Computed values

Crystal & Space group & System & Theory & Remark & Result & experiment \\
\hline
potassium silver zirconium sulfide (KAg3ZrS4) & #215 & - & r2SCAN+rVV10 & - & formation energy -0.9 eV per atom & - \\
platinum aluminum rhodium oxide (PtAlRhO6) & #163 & - & HSE06 & - & computed gap of one spin 2.89 eV & - \\
RbZnBP2O8 & P-1 & - & r2SCAN & - & energy above hull 0.0 meV/atom; cohesive energy 5.33 eV/atom; density 3.30 g/cm³ & density = 3.304 g/cm³ (triclinic, calculated from X-ray cell) \\
barium aluminum sulfide (Ba3Al2S6) & #15 & - & r2SCAN+rVV10 & - & bulk over shear modulus 1.89; longitudinal sound speed 4.26 km/s; transverse sound speed 2.37 km/s; mean sound speed 2.64 km/s; Debye temperature 263 K; minimum lattice thermal conductivity 0.56 W/(m K) & - \\
alpha-quartz BeF2 & #152 & - & r2SCAN & - & electron density of states mass 0.65 m_e; effective density of conduction states at 300 K 1.3e+19 per cm³; distance to the next conduction band 4.24 eV; hole mass 12 m_e; hole density of states mass 22 m_e; effective density of valence states at 300 K 2.6e+21 per cm³ & - \\
indium molybdenum selenide (InMo3Se3) & #176 & free carriers (electrons) & r2SCAN + spin-orbit coupling & The undoped crystal's own electrons and holes change the coefficient by 10 μV/K or more up to 10²⁰ per cm³ at 300 K, up to 10²⁰ at 600 K and up to 10²¹ at 900 K, and the second set's often at heavier doping and lower temperature too. Those values, of which some even have their sign reversed, hang on the overlap, and on giving electrons and holes the same relaxation time. r2SCAN can close a real gap. HSE06 gives these bands no gap & Seebeck coefficient at 300 K (doping 1e+19 per cm³) 8 μV/K; Seebeck coefficient at 300 K (doping 1e+21 per cm³) -22 μV/K & - \\
D019 MoRh3 & - & - & PBEsol & - & volume 14 Å³ per atom & volume = 14.02 Å³/atom (diffraction) \\
cesium cadmium sulfide (Cs6CdS4) & #186 & - & r2SCAN+rVV10 & - & nearest neighbours (Cd–S) 2.60 Å; nearest neighbours (Cs–S) 3.39 Å & - \\